* wurtzite zinc telluride: Boltzmann equation in r²SCAN proportion of κ_L due to wave-like phonon tunnelling at room temperature (Boltzmann equation, r2SCAN) 0.27 %, κ_L anisotropy (max/min) at room temperature from the r²SCAN phonon BTE 1.03, r2SCAN BTE phonon thermal conductivity κ_ph in the direction of poorest heat conduction at room temperature 15.67 W/(m·K), average phonon broadening relative to mode frequency at room temperature from the BTE with the r2SCAN functional 0.96 %, directionally averaged lattice contribution to the thermal conductivity at room temperature (DFT, r2SCAN) 15.85 W/(m·K) [measured: ZnTe (F-43m): thermal conductivity 18 W/(m K) (300 K, lattice part)]
* magnesium cobaltite [R3m]: Boltzmann equation in r²SCAN proportion of κ_L due to wave-like phonon tunnelling at room temperature (Boltzmann equation, r2SCAN) 0.94 %, average phonon broadening relative to mode frequency at room temperature from the BTE with the r2SCAN functional 0.57 %
* HfSiO4 [I41/amd]: Boltzmann equation in r²SCAN proportion of κ_L due to wave-like phonon tunnelling at room temperature (Boltzmann equation, r2SCAN) 1.60 %, κ_L anisotropy (max/min) at room temperature from the r²SCAN phonon BTE 1.15, r2SCAN BTE phonon thermal conductivity κ_ph in the direction of poorest heat conduction at room temperature 19.34 W/(m·K), average phonon broadening relative to mode frequency at room temperature from the BTE with the r2SCAN functional 1.00 %, directionally averaged lattice contribution to the thermal conductivity at room temperature (DFT, r2SCAN) 20.3 W/(m·K) [measured: thermal conductivity 13.3 W/(m K) (polycrystal, 97.6% dense, 303 K, laser flash and hot disk)]
* double perovskite Ba2InSbO6: Boltzmann equation in r²SCAN proportion of κ_L due to wave-like phonon tunnelling at room temperature (Boltzmann equation, r2SCAN) 7.21 %, κ_L anisotropy (max/min) at room temperature from the r²SCAN phonon BTE 1.00, r2SCAN BTE phonon thermal conductivity κ_ph in the direction of poorest heat conduction at room temperature 5.17 W/(m·K), average phonon broadening relative to mode frequency at room temperature from the BTE with the r2SCAN functional 2.61 %, lattice thermal conductivity (κ_xx + κ_yy + κ_zz)/3 at room temperature (r2SCAN, BTE) 5.17 W/(m·K)
* Hg2GeS4 [I-42m]: Boltzmann equation in r²SCAN proportion of κ_L due to wave-like phonon tunnelling at room temperature (Boltzmann equation, r2SCAN) 16.11 %, κ_L anisotropy (max/min) at room temperature from the r²SCAN phonon BTE 1.10, r2SCAN BTE phonon thermal conductivity κ_ph in the direction of poorest heat conduction at room temperature 0.60 W/(m·K), average phonon broadening relative to mode frequency at room temperature from the BTE with the r2SCAN functional 5.60 %, directionally averaged lattice contribution to the thermal conductivity at room temperature (DFT, r2SCAN) 0.625 W/(m·K)
* HgCdO2 [C2/m]: Boltzmann equation in r²SCAN+rVV10 proportion of κ_L due to wave-like phonon tunnelling at room temperature (Boltzmann equation, r2SCAN) 1.54 %, κ_L anisotropy (max/min) at room temperature from the r²SCAN phonon BTE 2.26, r2SCAN BTE phonon thermal conductivity κ_ph in the direction of poorest heat conduction at room temperature 5.59 W/(m·K), average phonon broadening relative to mode frequency at room temperature from the BTE with the r2SCAN functional 2.51 %, isotropically averaged lattice contribution to the thermal conductivity at room temperature (vdW-corrected r2SCAN) 8.95 W/(m·K)
* In2AsP [Pna21]: Boltzmann equation in r²SCAN proportion of κ_L due to wave-like phonon tunnelling at room temperature (Boltzmann equation, r2SCAN) 0.31 %, κ_L anisotropy (max/min) at room temperature from the r²SCAN phonon BTE 1.13, r2SCAN BTE phonon thermal conductivity κ_ph in the direction of poorest heat conduction at room temperature 32.93 W/(m·K), mean fractional phonon linewidth ⟨Γ/ω⟩ at room temperature from r²SCAN 0.9 %, lattice thermal conductivity (κ_xx + κ_yy + κ_zz)/3 at room temperature (r2SCAN, BTE) 35.47 W/(m·K)